Calculated properties

CaTcO3 (Pnma) by HSE06 → volume 11.5 Å³/atom; vs lab value: volume = 11.53 Å³/atom (4 K, diffraction)
MnBiTe<sub>2</sub>I (R3m) by r²SCAN+rVV10 → largest atomic moment 4.52 μB, magnetisation 0.00 T, lead of parallel spins over the best other order -2 meV per magnetic atom
Al<sub>4</sub>AsP<sub>3</sub> (P-43m) by PBE0 (remark: doubtful: it includes the strain energy of another functional's geometry) → energy of mixing from AlAs and AlP in the F-43m structure 6.554 meV/atom
(10-10)-oriented NiAs-type CuSn surface, 10.6 Å thick film by r2SCAN (remark: doubtful: it includes the strain energy of another functional's geometry) → surface energy 0.91 J/m2